Simulation summary

crystal; symmetry; system; theory; result; experiment
RbLiSO4; P21/c; n-type conduction; HSE06+SOC; "highest power factor over relaxation time (300 K) 3.2 ×10¹⁰ W/(m K² s); highest power factor over relaxation time (600 K) 8.7 ×10¹⁰ W/(m K² s); highest power factor over relaxation time (900 K) 16 ×10¹⁰ W/(m K² s)"; -
SiSn; I-4; -; GW (G0W0 from HSE06); calculated band gap 0.95 eV; -
BeGa19Nb4PO40; P1; -; DFT-r2SCAN; volume 11.1 Å³ per atom; -
monoclinic Ga2O3; -; -; MS2; calculated band gap 2.46 eV; band gap 4.6 eV (beta, monoclinic, powder, 300 K, diffuse reflectance)
C5H5Ag2Cl2NS; P21/c; -; r²SCAN+rVV10; "hole density of states mass 13 m_e; effective density of valence states at 300 K 1.2e+21 per cm³; distance to the next valence band 0.00 eV"; -
Sc6Cu2In; Immm; -; DFT-r2SCAN; "resistivity times mean free path along worst axis 57.0 ×10⁻¹⁶ Ω m²; spin polarisation of current 25 %"; -
C10H4Cl2N4S4; P21/c; -; r²SCAN+rVV10; "hole mass (along b) 1.7 m_e; hole mass (at 5° from a) 6.6 m_e; hole mass (at 5° from the normal to the ab plane) 16 m_e"; -
Ag7Cd; Fm-3m; -; DFT-r2SCAN; "density of states within about 0.2 eV of the Fermi level 0.281 states/eV per atom; elastic constant C12 94.12 GPa"; -